DFT results

Calculations on tetragonal K2ScAlO4 (space group I-4, #82) with HSE06 yield a calculated lowest direct bandgap of 5.45 eV and a calculated band gap with SOC of 5.45 eV.
Calculations on the V_Hf–H_i pair in hafnon (hafnium silicate) with r²SCAN (remark: the host may rearrange around v_Hf–H_i(+1)) yield an E_bind ((V_Hf-H_i)^{•} formed from V_Hf^{×} + H_i^{•}, positive means attraction) of 1.92 eV.
Calculations on amorphous 59SiO2-23SrO-18CaO (mol%) with r2SCAN+rVV10 (remark: a learned potential made the glass) yield a mass density (ρ) of 3.091 g/cm^3, an elastic modulus (E) of 65.199 GPa, a mean cation coordination number of 5.026, an average bond length of 2.100 Å and a formation energy per atom of -3.165 eV per atom.
Calculations on tetragonal HfPd6Zn (space group P4/mmm, #123) with HSE06 yield a lowest zone-center optical phonon frequency (negative if imaginary) of 94.98 cm^-1.
Experiment gives ZrAs (P63/mmc) a band gap of 0 eV (metallic, no gap). With r²SCAN, we obtain for TiP-type zirconium monoarsenide a calculated electronic band gap of 0.0 eV.
With r²SCAN, we obtain for tetragonal TaMn2FeC (space group P4/mmm, #123) an elastic constant C11 of 470 GPa, an elastic constant C12 of 160 GPa, an elastic constant C13 of 89.5 GPa, an elastic constant C33 of 388 GPa, an elastic constant C44 of 125 GPa and an elastic constant C66 of 140 GPa.
Calculations on trigonal WHfS2Te2 (space group P-3m1, #164) (at p = 3 GPa) with rev-vdW-DF2 yield a volume of 21 Å³/atom.
Calculations on trigonal MgYNi2Ga2 (space group P-3m1, #164) with vdW-DF2 (remark: doubtful: it includes the strain energy of another functional's geometry) yield an enthalpy of formation of -0.4 eV per atom.
With r²SCAN, we obtain for cubic calcium sulfoaluminate an average high-frequency dielectric constant ε∞ of 2.56.
With PBEsol, we obtain for tetragonal Cs2UO4 (cesium uranate) (space group I4/mmm, #139) a calculated minimum direct band gap of 1.842 eV.
Calculations on the point defect N_S in cubic ordered Cd0.25Zn0.75S (space group P-43m, #215) (defect formation energy minimized over growth conditions) with r2SCAN with HSE06 band edges (remark: further charges may be stable) yield a formation energy at the VBM for charge state +3 of 3.33 eV, a formation energy at the VBM for charge state +2 of 3.09 eV, a formation energy at the VBM for charge state +1 of 3.19 eV, a formation energy at the VBM for charge state 0 of 3.10 eV and a formation energy at the VBM for charge state -1 of 3.69 eV.
With r2SCAN+U, we obtain for orthorhombic Ba2TiTaO6 (space group Immm, #71) an electron density-of-states effective mass of 1.3 m₀, a NC (300 K) of 3.6e+19 per cm³, an energy offset of the next same-spin conduction band of 0.05 eV, an effective mass (holes) of 3.3 m₀, a density of states effective mass of holes of 4.7 m₀ and an effective density of states in the valence band at 300 K of 2.5e+20 per cm³.
Calculations on orthorhombic Ti4LiCu (space group Cmmm, #65) (at the lattice parameters of Zr4LiCu) with SCAN+rVV10 yield a calculated electronic band gap of 0.0 eV.
With r²SCAN, we obtain for hexagonal HfZr2 (space group P-62m, #189) a modulus of rigidity of 47.6 GPa, an elastic modulus (E) of 123 GPa, a Poisson's coefficient ν of 0.30, a calculated density of 8.64 g/cm^3, a K of 100 GPa and a universal anisotropic index of 0.06.
With HSE06, we obtain for tetragonal AmOBr (americium oxybromide) (space group P4/nmm, #129) a net spin moment of 2.0 μB per atom.
With r²SCAN, we obtain for rhombohedral TlYbS2 (space group R-3m, #166) a net spin moment of 0.0 μB per atom.
With r²SCAN, we obtain for triclinic Ag4Al5 (space group P-1, #2) a bare Drude plasma energy of 6.44 eV, a lowest of the three principal unscreened plasma energies of 6.12 eV, a negative of the ratio of the real to the imaginary part of the permittivity at 633 nm of 1.2, a solar energy absorption of an opaque layer of 20 %, a visible transmittance T_vis at a film thickness of 10 nm of 17 % and an average interband contribution to Im(ε) in the 800–2500 nm range of 71.
With r2SCAN+U, we obtain for rhombohedral ZnNiF6 (space group R-3, #148) an elastic constant C11 of 82.5 GPa, an elastic constant C12 of 4.5 GPa, an elastic constant C13 of 43.6 GPa, an elastic constant C33 of 123 GPa, an elastic constant C44 of 54.9 GPa and an elastic constant C14 of -21.6 GPa.
With r²SCAN, we obtain for cubic CaYMg2 (space group Fm-3m, #225) a volume of 29 Å³/atom.
Calculations on hexagonal Cu6AuGa (space group P-6m2, #187) with r²SCAN yield a modulus of rigidity of 48.7 GPa, an elastic modulus (E) of 132 GPa, a Poisson's coefficient ν of 0.36, a calculated density of 10.6 g/cm^3, a K of 155 GPa and a universal anisotropic index of 0.26.
With r2SCAN+rVV10, we obtain for orthorhombic Ba2GeSbSe5 (space group Cmc21, #36) a calculated electronic band gap of 0.0 eV.
Calculations on the point defect V_Mg in cubic ordered Mg0.125Zn0.875Se (space group F-43m, #216) with HSE06 (remark: further charges may be stable) yield a transition level ε(−1/−2) measured from the VBM of 0.85 eV and a transition level ε(−1/−2) measured down from the CBM of 1.64 eV.
With PET-OMat-S (machine-learned potential), we obtain for orthorhombic ordered Mg0.4Hg0.6Se0.2Te0.8 (space group Immm, #71) an enthalpy of formation of -0.4 eV per atom.
Calculations on orthorhombic Sr2PtCuIn4 (space group Amm2, #38) with r²SCAN yield a shortest Cu–In bond length of 2.71 Å, a shortest Pt–In bond length of 2.79 Å, a shortest Sr–Pt bond length of 3.16 Å and a shortest Sr–Cu bond length of 3.18 Å.